DFT results

| crystal | symmetry | system | method | result | expt. |
|---|---|---|---|---|---|
| ZrFe4As2 | P42/mnm | double counting: fixed, kelvin: 600 | PBEsol+DMFT at 600 K with a fixed double counting, paramagnetic | paramagnet's gap by DMFT 0.0 eV; mass enhancement by DMFT 2.0; electronic heat capacity coefficient γ by DMFT, per formula unit 54.2 mJ/(mol K²); paramagnet's largest lasting local moment along one axis by DMFT 0.8 μB; largest instantaneous local moment along one axis by DMFT 1.94 μB | - |
| Mo2Fe3Si | P63/mmc | double counting: fixed, kelvin: 600 | PBEsol+DMFT at 600 K with a fixed double counting, paramagnetic | paramagnet's gap by DMFT 0.0 eV; mass enhancement by DMFT 2.4; electronic heat capacity coefficient γ by DMFT, per formula unit 76.2 mJ/(mol K²); paramagnet's largest lasting local moment along one axis by DMFT 1.1 μB; largest instantaneous local moment along one axis by DMFT 2.02 μB | - |
| monoclinic Mn5O6 | C2/m, no. 12 | double counting: following, kelvin: 600 | PBEsol+DMFT at 600 K, paramagnetic | paramagnet's gap by DMFT 1.4 eV; paramagnet's largest lasting local moment along one axis by DMFT 4.8 μB; largest instantaneous local moment along one axis by DMFT 4.82 μB | - |
| tetragonal MnSrAsF | P4/nmm, no. 129 | double counting: following, kelvin: 600 | PBEsol+DMFT at 600 K, paramagnetic | paramagnet's gap by DMFT 1.2 eV; paramagnet's largest lasting local moment along one axis by DMFT 4.6 μB; largest instantaneous local moment along one axis by DMFT 4.60 μB | - |
| Co2Cu | R-3m | u: 6.8, double counting: fixed, kelvin: 600 | PBEsol+DMFT at 600 K with U = 6.8 eV and a fixed double counting, paramagnetic | paramagnet's gap by DMFT 0.0 eV; mass enhancement by DMFT 2.0; electronic heat capacity coefficient γ by DMFT, per formula unit 38.3 mJ/(mol K²); paramagnet's largest lasting local moment along one axis by DMFT 0.7 μB; largest instantaneous local moment along one axis by DMFT 1.60 μB | - |
| tetragonal CoLaSb2 | P4/nmm, no. 129 | double counting: fixed, kelvin: 600 | PBEsol+DMFT at 600 K with a fixed double counting, paramagnetic | paramagnet's gap by DMFT 0.0 eV; mass enhancement by DMFT 2.2; electronic heat capacity coefficient γ by DMFT, per formula unit 22.5 mJ/(mol K²); paramagnet's largest lasting local moment along one axis by DMFT 0.7 μB; largest instantaneous local moment along one axis by DMFT 1.51 μB | - |
| orthorhombic FeHfSi | Pnma, no. 62 | - | PBEsol+DMFT at 600 K with a fixed double counting, paramagnetic | paramagnet's gap by DMFT 0.0 eV; mass enhancement by DMFT 1.3; electronic heat capacity coefficient γ by DMFT, per formula unit 3.6 mJ/(mol K²); largest instantaneous local moment along one axis by DMFT 1.75 μB; paramagnet's largest lasting local moment along one axis by DMFT 0.2 μB | - |
| monoclinic MnBe2O3 | Cc, no. 9 | double counting: following, kelvin: 600 | PBEsol+DMFT at 600 K, paramagnetic | paramagnet's gap by DMFT 4.7 eV; paramagnet's largest lasting local moment along one axis by DMFT 4.8 μB; largest instantaneous local moment along one axis by DMFT 4.81 μB | - |
| monoclinic V3Ni3S8 | Cm, no. 8 | double counting: fixed, kelvin: 600 | PBEsol+DMFT at 600 K with a fixed double counting, paramagnetic | paramagnet's gap by DMFT 0.0 eV; mass enhancement by DMFT 1.9; electronic heat capacity coefficient γ by DMFT, per formula unit 50.3 mJ/(mol K²); paramagnet's largest lasting local moment along one axis by DMFT 1.0 μB; largest instantaneous local moment along one axis by DMFT 2.05 μB | - |
| hexagonal Co4ThB | P6/mmm, no. 191 | double counting: fixed, kelvin: 600 | PBEsol+DMFT at 600 K with a fixed double counting, paramagnetic | paramagnet's gap by DMFT 0.0 eV; mass enhancement by DMFT 2.0; electronic heat capacity coefficient γ by DMFT, per formula unit 63.4 mJ/(mol K²); paramagnet's largest lasting local moment along one axis by DMFT 1.0 μB; largest instantaneous local moment along one axis by DMFT 1.63 μB | - |
| Fe2P-type dimanganese phosphide | P-62m, no. 189 | double counting: fixed, kelvin: 600 | PBEsol+DMFT at 600 K with a fixed double counting, paramagnetic | paramagnet's gap by DMFT 0.0 eV; paramagnet's largest lasting local moment along one axis by DMFT 3.0 μB; largest instantaneous local moment along one axis by DMFT 3.25 μB | Mn2P (P-62m): band gap = 0 eV (a metal, no gap) |
| MnFeCo2 | Fm-3m | double counting: fixed, kelvin: 600 | PBEsol+DMFT at 600 K with a fixed double counting, paramagnetic | paramagnet's gap by DMFT 0.0 eV; paramagnet's largest lasting local moment along one axis by DMFT 3.3 μB; largest instantaneous local moment along one axis by DMFT 3.51 μB | - |